DFT results

ZrCuSiAs in P4/nmm | r2SCAN | volume per atom 16.2 A^3/atom
F-43m AlSb(110)/F-43m ScAuSn(110) | r²SCAN+rVV10 | work of separation per unit area 1.94 J/m^2 | minimum atom–atom distance between film and substrate 2.71 Å | interface dipole barrier -0.11 eV
monoclinic KAgTl$_2$O$_2$ in No. 8 | r2SCAN | volume per atom 22.0 A^3/atom
rhombohedral Ta$_5$W$_3$ in No. 155, ε_[0001] = -1%, uniaxial | PBEsol | volume per atom 17.2 A^3/atom
orthorhombic Sr$_2$PtZn in No. 38 | r2SCAN | volume per atom 28.6 A^3/atom
tetragonal La1 Mg6 Sc1 in P4/mmm, no. 123 | r2SCAN | position of the reflectivity dip 430 nm | R$_{min}$ at the reflectivity dip 43 %
monoclinic InZr$_3$S$_6$ in No. 11 | r2SCAN | N_5s(E$_F$) of In in states/(eV·In atom) 0.039 | N_5p(E$_F$) of In in states/(eV·In atom) 0.057 | N_4d(E$_F$) of Zr in states/(eV·Zr atom) 1.05 | N_3p(E$_F$) of S in states/(eV·S atom) 0.086
Ag4In4S6TeSe in P1 | r2SCAN | mass density 5.145 g/cc | mean distance to the closest neighbouring atom 2.528 Å | a-axis length 7.143 Å | lattice parameter b 7.207 Å | unit-cell edge length c 8.483 Å | average nearest-neighbor distance at the 4-coordinate In site 2.539 Å
orthorhombic Sr$_2$IrSi in No. 38 | r2SCAN | ρλ along the worst axis 74.6 ×10⁻¹⁶ Ω m²
orthorhombic GeP$_2$ (germanium diphosphide) in No. 55, point defect $\mathrm{Se_{P}}$, Wyckoff site 4g, x = 0.16, y = 0.3, z = 0, growth conditions minimizing the defect's E$_{form}$ | r²SCAN+rVV10 with HSE06 band edges (remark: further charges may be stable) | energy of formation for net charge +1 with the electron chemical potential at the VBM -0.18 eV | energy of formation for net charge -1 with the electron chemical potential at the VBM 2.91 eV
FeTi2(PO4)3 in R-3c | r²SCAN+U | local magnetic moment on Fe 3.58 μB | local magnetic moment on Ti 0.38 μB
Hf2TiTe6, neutral Hf vacancy in a sheet, 27-atom cell | HSE06 (remark: doubtful) | electronic density of states near the Fermi level (within about 0.4 eV) 0.315 states/eV per atom
rock-salt vanadium mononitride in No. 225 | PBE+U | volume per atom 9.5 A^3/atom; vs observed: volume = 8.77 Å³/atom (diffraction)
monoclinic Nb$_9$MoO$_{25}$ in No. 5 | r²SCAN+U | magnetization 0.022 T | spin polarisation P(E$_F$) 73 %
monoclinic Cu$_2$CdGeTe$_2$S$_2$ in No. 5, n-type carriers | HSE06 + spin-orbit coupling | Seebeck coefficient (1e+18 cm⁻³ doping, 300 K) -240 μV/K | Seebeck coefficient (1e+19 cm⁻³ doping, 300 K) -91 μV/K | Seebeck coefficient (1e+20 cm⁻³ doping, 300 K) -62 μV/K
orthorhombic AlPoCl in No. 58 | r²SCAN+rVV10 | main component V$_{zz}$ of the EFG tensor at Al -1.04 ×10²¹ V/m² | EFG asymmetry parameter η at the Al site 0.77 | Al quadrupolar coupling constant C$_Q$ (absolute value) 3.67 MHz | position of the highest-frequency peak in the aluminum NQR spectrum 1.01 MHz | main component V$_{zz}$ of the EFG tensor at Po -26.1 ×10²¹ V/m² | EFG asymmetry parameter η at the Po site 0.12
rhombohedral Cs$_2$LiNp$_3$O$_{12}$ in No. 166 | r2SCAN | convex hull distance ΔE$_{hull}$ 18 meV per atom | E$_{coh}$ 5.40 eV per atom | mass density 6.22 g/cc | heat of formation with spin-orbit effects included -2.667 eV per atom
hexagonal BaAlInO$_4$ in No. 173 | r2SCAN | conduction-band effective mass 0.43 m₀
LaCuSe2 in P2/m | r²SCAN+rVV10 | mean Bader charge on lanthanum atoms 1.77 e | mean Bader charge on copper atoms 0.37 e | mean Bader charge on selenium atoms -1.07 e
rhombohedral BaIn$_2$Sn$_2$Sb$_2$ in No. 166, (01-15) surface | r²SCAN+rVV10 | E$_{vac}$ − E$_F$ 4.05 eV
orthorhombic Sr$_2$Pd$_4$Zn$_5$ in No. 69, (010) surface | r2SCAN | surface energy 0.96 J/m^2
tetragonal Zn$_3$BeS$_4$ in No. 121, point defect $\mathrm{V_{Zn}}^{0}$, Wyckoff position 2a at (0, 0, 0), Zn-rich limit | r2SCAN | defect formation energy 4.64 eV
trigonal MgPt$_2$O$_6$ in No. 162 | r2SCAN | mean Bader charge on magnesium atoms 1.78 e | mean Bader charge on platinum atoms 1.81 e | mean Bader charge on oxygen atoms -0.90 e
triclinic CoMn$_2$(PO$_4$)$_3$ in No. 2 | r²SCAN+U | mean Co Bader volume 10.8 Å3 | mean Mn Bader volume 7.1 Å3 | mean P Bader volume 2.8 Å3 | mean O Bader volume 14.7 Å3